First-principles data

BePdS2 (P42/mmc) was studied in HSE06, where its volume equals 16.5 Å³ per atom.
defect chalcopyrite cadmium gallium selenide was studied in PET-OMAD-S (machine-learned potential), where its volume equals 25.3 Å³ per atom. In experiments on it, the volume is 25.28 Å³/atom (diffraction).
CsO3Br (R3m, no. 160) was studied in SevenNet-0 (machine-learned potential), where its volume equals 21.7 Å³ per atom.
ScNb2Ga2 (P4/nmm, no. 129) was studied in PBE, where its volume equals 18.4 Å³ per atom.
Within r2SCAN, copper(III) oxide (Fdd2, no. 43) is found to have a volume of 9.8 Å³ per atom.
Within r²SCAN+rVV10, Tl2CdO2Cl4 (P2_1/m, no. 11) is found to have a volume of 22.4 Å³ per atom.
Ge2As2Te5 (P-3m1, no. 164) was studied in r²SCAN+rVV10, where its volume equals 27.3 Å³ per atom.
Within PBE, Be7P2N8 (F-43m) is found to have a volume of 7.4 Å³ per atom.
Within r2SCAN, alpha-cristobalite silica (P4_12_12, no. 92) is found to have a volume of 14.3 Å³ per atom. Experimentally, it has a volume of 14.27 Å³/atom (296 K, diffraction).
Ti2VC3 (I4/mmm, no. 139) was studied in PBEsol, where its volume equals 9.5 Å³ per atom.
zinc-blende Si0.5Ge0.5 (F-43m, no. 216) was studied in Tersoff (force field), where its volume equals 21.3 Å³ per atom.
CaGa (Pm-3m) was studied in r2SCAN, where its volume equals 24.3 Å³ per atom.
Within r²SCAN+rVV10, beta-bismuth monoiodide is found to have a volume of 40.5 Å³ per atom. Measurements on it find a volume of 39.78 Å³/atom (diffraction).
Within PBEsol, Ba2Sr2Sn3Si (Imm2) is found to have a volume of 34.2 Å³ per atom.
TiPtSi (F-43m, no. 216) was studied in AM05, where its volume equals 16.6 Å³ per atom.
CsCl-type MgRh was studied in r2SCAN, where its volume equals 14.8 Å³ per atom. When MgRh (Pm-3m) is measured, the volume is 14.88 Å³/atom (diffraction).